DFT results

## Pt5Cu2Si (platinum copper silicide) (#55)
DFT (r2SCAN) results
E_hull: 34 meV/atom
atomisation energy per atom: 5.47 eV atom⁻¹
density of states at the Fermi level: 0.56 per eV per atom
band-structure Sommerfeld coefficient γ_band: 10.48 mJ/(mol K²)
ρ: 16.8 g/cc
formation energy with SOC: -0.340 eV atom⁻¹

## Pt2NbGa intermetallic (#194)
DFT (r2SCAN) results
E_hull: 65 meV/atom
atomisation energy per atom: 5.84 eV atom⁻¹
density of states at the Fermi level: 0.65 per eV per atom
band-structure Sommerfeld coefficient γ_band: 6.12 mJ/(mol K²)
ρ: 14.01 g/cc
formation energy with SOC: -0.670 eV atom⁻¹

## NbMnGa intermetallic (#74)
DFT (r2SCAN) results
E_hull: 15 meV/atom
atomisation energy per atom: 4.48 eV atom⁻¹
density of states at the Fermi level: 0.34 per eV per atom
band-structure Sommerfeld coefficient γ_band: 2.43 mJ/(mol K²)
ρ: 7.95 g/cc

## LaZr2Co2 (I4/mmm)
DFT (r2SCAN) results
E_hull: 202 meV/atom
atomisation energy per atom: 5.00 eV atom⁻¹
density of states at the Fermi level: 0.68 per eV per atom
band-structure Sommerfeld coefficient γ_band: 8.00 mJ/(mol K²)
ρ: 7.16 g/cc

## Au4GeSb3Sr2 (#115)
r2SCAN+rVV10 results
E_hull: 63 meV/atom
atomisation energy per atom: 3.71 eV atom⁻¹
density of states at the Fermi level: 0.32 per eV per atom
band-structure Sommerfeld coefficient γ_band: 7.6 mJ/(mol K²)
ρ: 9.55 g/cc
formation energy with SOC: -0.552 eV atom⁻¹

## ZrZnIn2 intermetallic (#123)
DFT (r2SCAN) results
E_hull: 7 meV/atom
atomisation energy per atom: 3.34 eV atom⁻¹
density of states at the Fermi level: 0.25 per eV per atom
band-structure Sommerfeld coefficient γ_band: 2.36 mJ/(mol K²)
ρ: 8.02 g/cc

## CaY4S6 (calcium yttrium sulfide) (#63)
DFT (r2SCAN) results
E_hull: 32 meV/atom
atomisation energy per atom: 5.66 eV atom⁻¹
density of states at the Fermi level: 0.29 per eV per atom
band-structure Sommerfeld coefficient γ_band: 7.5 mJ/(mol K²)
ρ: 3.89 g/cc

## MoCo4Pt intermetallic (#216)
DFT (r2SCAN) results
E_hull: 113 meV/atom
atomisation energy per atom: 5.04 eV atom⁻¹
density of states at the Fermi level: 1.23 per eV per atom
band-structure Sommerfeld coefficient γ_band: 17.46 mJ/(mol K²)
ρ: 11.89 g/cc
formation energy with SOC: -0.001 eV atom⁻¹

## Sc4HfAl2 intermetallic (#166)
DFT (r2SCAN) results
E_hull: 88 meV/atom
atomisation energy per atom: 4.47 eV atom⁻¹
density of states at the Fermi level: 0.87 per eV per atom
band-structure Sommerfeld coefficient γ_band: 14.42 mJ/(mol K²)
ρ: 4.56 g/cc
formation energy with SOC: -0.235 eV atom⁻¹

## Ca3Cu4Zn2 intermetallic (#12)
DFT (r2SCAN) results
E_hull: 43 meV/atom
atomisation energy per atom: 2.90 eV atom⁻¹
density of states at the Fermi level: 0.48 per eV per atom
band-structure Sommerfeld coefficient γ_band: 10.08 mJ/(mol K²)
ρ: 4.75 g/cc

## Au2Zn intermetallic (#194)
DFT (r2SCAN) results
E_hull: 14 meV/atom
atomisation energy per atom: 2.94 eV atom⁻¹
density of states at the Fermi level: 0.27 per eV per atom
band-structure Sommerfeld coefficient γ_band: 1.89 mJ/(mol K²)
ρ: 15.51 g/cc
formation energy with SOC: -0.169 eV atom⁻¹

## VSiP (C2/m)
DFT (r2SCAN) results
E_hull: 121 meV/atom
atomisation energy per atom: 4.73 eV atom⁻¹
density of states at the Fermi level: 0.19 per eV per atom
band-structure Sommerfeld coefficient γ_band: 1.32 mJ/(mol K²)
ρ: 4.97 g/cc

## CaV2As2 (calcium vanadium arsenide) (#139)
DFT (r2SCAN) results
E_hull: 73 meV/atom
atomisation energy per atom: 4.23 eV atom⁻¹
density of states at the Fermi level: 0.54 per eV per atom
band-structure Sommerfeld coefficient γ_band: 6.35 mJ/(mol K²)
ρ: 5.08 g/cc

## Ba2Zn4Sn3Bi intermetallic (#115)
DFT (r2SCAN) results
E_hull: 17 meV/atom
atomisation energy per atom: 2.66 eV atom⁻¹
density of states at the Fermi level: 0.20 per eV per atom
band-structure Sommerfeld coefficient γ_band: 4.7 mJ/(mol K²)
ρ: 6.93 g/cc
formation energy with SOC: -0.457 eV atom⁻¹

## Nb12PtSn3 intermetallic (#47)
DFT (r2SCAN) results
E_hull: 10 meV/atom
atomisation energy per atom: 6.06 eV atom⁻¹
density of states at the Fermi level: 1.06 per eV per atom
band-structure Sommerfeld coefficient γ_band: 39.8 mJ/(mol K²)
ρ: 9.46 g/cc
formation energy with SOC: -0.278 eV atom⁻¹

## KCeInSe3 (P21/m)
r2SCAN+rVV10 results
E_hull: 103 meV/atom
atomisation energy per atom: 4.14 eV atom⁻¹
density of states at the Fermi level: 0.79 per eV per atom
band-structure Sommerfeld coefficient γ_band: 11.10 mJ/(mol K²)
ρ: 4.79 g/cc

## Nb2BeB (niobium beryllium boride) (#38)
DFT (r2SCAN) results
E_hull: 0.0 meV/atom
atomisation energy per atom: 6.28 eV atom⁻¹
density of states at the Fermi level: 0.41 per eV per atom
band-structure Sommerfeld coefficient γ_band: 3.84 mJ/(mol K²)
ρ: 6.98 g/cc

## La5Pd2In intermetallic (#140)
DFT (r2SCAN) results
E_hull: 17 meV/atom
atomisation energy per atom: 4.38 eV atom⁻¹
density of states at the Fermi level: 0.83 per eV per atom
band-structure Sommerfeld coefficient γ_band: 15.68 mJ/(mol K²)
ρ: 7.08 g/cc

## Pa2Os3Si (protactinium osmium silicide) (#166)
DFT (r2SCAN) results
E_hull: 22 meV/atom
atomisation energy per atom: 7.52 eV atom⁻¹
density of states at the Fermi level: 1.00 per eV per atom
band-structure Sommerfeld coefficient γ_band: 14.10 mJ/(mol K²)
ρ: 16.9 g/cc
formation energy with SOC: -0.585 eV atom⁻¹

## HfAgGe (I4/mmm)
DFT (r2SCAN) results
E_hull: 64 meV/atom
atomisation energy per atom: 4.77 eV atom⁻¹
density of states at the Fermi level: 0.23 per eV per atom
band-structure Sommerfeld coefficient γ_band: 1.65 mJ/(mol K²)
ρ: 11 g/cc
formation energy with SOC: -0.397 eV atom⁻¹

## LaAlGe (lanthanum aluminum germanide) (#194)
DFT (r2SCAN) results
E_hull: 29 meV/atom
atomisation energy per atom: 4.58 eV atom⁻¹
density of states at the Fermi level: 0.28 per eV per atom
band-structure Sommerfeld coefficient γ_band: 2.01 mJ/(mol K²)
ρ: 5.58 g/cc
measured: LaAlGe (I41md): Sommerfeld coefficient 0.93 mJ/(mol K²) (below 10 K, from the heat capacity, on a single crystal)

## Sc2Au2In intermetallic (#127)
DFT (r2SCAN) results
E_hull: 0.0 meV/atom
atomisation energy per atom: 4.28 eV atom⁻¹
density of states at the Fermi level: 0.46 per eV per atom
band-structure Sommerfeld coefficient γ_band: 5.35 mJ/(mol K²)
ρ: 9.83 g/cc
formation energy with SOC: -0.853 eV atom⁻¹

## F5Mn3O (#2)
r2SCAN+U results
E_hull: 39 meV/atom
density of states at the Fermi level: 0.15 per eV per atom
band-structure Sommerfeld coefficient γ_band: 3.24 mJ/(mol K²)
ρ: 4.12 g/cc

## Ca2Mg6Zn intermetallic (#12)
DFT (r2SCAN) results
E_hull: 73 meV/atom
atomisation energy per atom: 1.82 eV atom⁻¹
density of states at the Fermi level: 0.48 per eV per atom
band-structure Sommerfeld coefficient γ_band: 10.17 mJ/(mol K²)
ρ: 2.10 g/cc